First-principles data

At the r²SCAN level, AuGa2 with Co on 1 of 7 Au sites shows a volume change on forming from the elements of -0.60 %, a heat of formation of -0.2162 eV/atom and an energy above competing phases of 0.0040 eV/atom.

According to r2SCAN+rVV10, ordered Sr$_{0.25}$Ca$_{0.75}$Se in Cmmm has an isochoric heat capacity (50 K) of 16.2 J/(mol K), an isochoric heat capacity (100 K) of 34.8 J/(mol K), an isochoric heat capacity (200 K) of 45.2 J/(mol K), an isochoric heat capacity (298 K) of 47.8 J/(mol K), an isochoric heat capacity (600 K) of 49.4 J/(mol K) and an isochoric heat capacity (1000 K) of 49.6 J/(mol K).

At the a learned potential, quasi-harmonic to first order, at constant pressure, without any electrons' part, on a structure that the potential relaxed and DFT didn't level, Fe$_{3}$B$_{2}$ in P4/mbm shows a heat capacity at constant pressure at 300 K by a learned potential of 98.0 J/(mol K).

According to PBEsol+DMFT, NdFeSi$_{3}$ in Fmm2 has an electronic heat capacity coefficient γ of 5.280 mJ/(mol K²).

At the r²SCAN level, Ac$_{2}$H$_{5}$ in I4$_{1}$/amd shows an energy above hull of 1 meV/atom, a cohesive energy of 3.36 eV/atom, a states at Fermi level of 0.13 per eV per atom, an unenhanced Sommerfeld coefficient of 2.17 mJ/(mol K²), a density of 7.56 g/cm³ and a formation energy with spin-orbit coupling of -0.681 eV/atom.

At the r2SCAN+rVV10 level, Ba$_{2}$PtSi in R3m shows an energy above hull of 90 meV/atom, a cohesive energy of 4.58 eV/atom, a states at Fermi level of 0.74 per eV per atom, an unenhanced Sommerfeld coefficient of 7.00 mJ/(mol K²), a density of 5.69 g/cm³ and a formation energy with spin-orbit coupling of -0.720 eV/atom.

According to PBEsol+DMFT, PdPt$_{6}$Au$_{2}$In$_{3}$ in P3m1 has an electronic heat capacity coefficient γ of 10.91 mJ/(mol K²).

According to r2SCAN, harmonic, Pt6AuZn5 in Immm has a vibrational entropy at 298 K by r2SCAN of 472 J/(mol K), a highest phonon at Γ without the LO shift by r2SCAN of 210 cm⁻¹, a most imaginary phonon (negative, or 0 if there is none) by r2SCAN of 0 cm⁻¹, a lowest optical phonon at Γ (negative if imaginary) by r2SCAN of 62 cm⁻¹, a mean phonon frequency by r2SCAN of 129 cm⁻¹ and a zero-point energy by r2SCAN of 24.0 meV per atom.

At the r²SCAN level, Co3Ga in Immm shows an energy above hull of 9 meV/atom, a cohesive energy of 4.34 eV/atom, a states at Fermi level of 0.60 per eV per atom, an unenhanced Sommerfeld coefficient of 5.68 mJ/(mol K²) and a density of 8.88 g/cm³.

According to r2SCAN+rVV10, tetragonal CsPb$_{2}$Cl$_{5}$ has a vibrational entropy (50 K) of 72.8 J/(mol K), a vibrational entropy (100 K) of 164.0 J/(mol K), a vibrational entropy (200 K) of 285.6 J/(mol K), a vibrational entropy (298 K) of 361.6 J/(mol K), a vibrational entropy (600 K) of 499.2 J/(mol K) and a vibrational entropy (1000 K) of 600.8 J/(mol K).

According to PBEsol+DMFT, Hf$_{4}$VS$_{6}$Se$_{4}$ in P3m1 has an electronic heat capacity coefficient γ of 66.27 mJ/(mol K²).

According to r²SCAN, Sc$_{2}$Co$_{17}$C$_{2}$ in C2/m has an energy above hull of 106 meV/atom, a cohesive energy of 4.95 eV/atom, a states at Fermi level of 0.86 per eV per atom, an unenhanced Sommerfeld coefficient of 42.8 mJ/(mol K²) and a density of 7.67 g/cm³.

According to r2SCAN, quasi-harmonic to first order, at constant pressure, with the electrons' part, if any, Fe7Co in Im-3m has a heat capacity at constant pressure at 300 K by r2SCAN of 188.0 J/(mol K).

At the r2SCAN, harmonic level, NaTaO$_{3}$ in R3c shows a ratio of the lowest phonon gap's upper edge to its lower (1 if there is no gap) by r2SCAN of 1.17, a zero-point energy by r2SCAN of 60.8 meV per atom and a vibrational entropy at 298 K by r2SCAN of 110.5 J/(mol K).

According to r2SCAN+rVV10, rhombohedral Ag3I8Th in R-3m, #166 has an energy above hull of 28 meV/atom, a cohesive energy of 2.98 eV/atom, a states at Fermi level of 0.70 per eV per atom, an unenhanced Sommerfeld coefficient of 19.7 mJ/(mol K²), a density of 5.98 g/cm³ and a formation energy with spin-orbit coupling of -0.682 eV/atom.

According to r2SCAN, quasi-harmonic to first order, at constant pressure, with the electrons' part, if any, calcio-olivine (Ca$_{2}$SiO$_{4}$) has a heat capacity at constant pressure at 300 K by r2SCAN of 126.7 J/(mol K). In experiments on it, the heat capacity is 30.27 cal/(mol K) (γ, 298 K).

According to r²SCAN, Ba$_{2}$Sr$_{3}$Ag$_{4}$ in P2$_{1}$/c has an energy above hull of 4 meV/atom, a cohesive energy of 2.58 eV/atom, a states at Fermi level of 0.64 per eV per atom, an unenhanced Sommerfeld coefficient of 13.59 mJ/(mol K²) and a density of 5.03 g/cm³.

According to PBEsol+DMFT, a (100) slab of PdNiP in P4/nmm (14.3 Å thick layer) has an electronic heat capacity coefficient γ of 3.894 mJ/(mol K²).

According to PBEsol+DMFT, MoP in P$\bar{6}$m2 has an electronic heat capacity coefficient γ of 2.030 mJ/(mol K²). Measurements on MoP (P-6m2) find a Sommerfeld coefficient of 2.38 mJ/(mol K²) (from the heat capacity, on a single crystal).

According to PBEsol+DMFT, SrRh$_{2}$B$_{2}$N in I4/mmm has an electronic heat capacity coefficient γ of 3.450 mJ/(mol K²).

According to PBEsol+DMFT, ScTiGe in P4/nmm has an electronic heat capacity coefficient γ of 7.350 mJ/(mol K²).

According to r2SCAN+rVV10, amorphous As$_{0.4}$Te$_{0.42}$Se$_{0.18}$ (remark: a learned potential made the glass) has a vibrational entropy at 300 K of 5.47 k_B per atom and a zero-point energy of 22.3 meV/atom.

According to PBEsol, ScInTe2 in R-3m has an entropy at 298.15 K of 181.76 J/(mol K).

At the r2SCAN+U level, Mg$_{3}$CoO$_{4}$ in Cmmm shows an isochoric heat capacity (50 K) of 6.4 J/(mol K), an isochoric heat capacity (100 K) of 40.0 J/(mol K), an isochoric heat capacity (200 K) of 114.4 J/(mol K), an isochoric heat capacity (298 K) of 151.2 J/(mol K), an isochoric heat capacity (600 K) of 185.6 J/(mol K) and an isochoric heat capacity (1000 K) of 194.4 J/(mol K).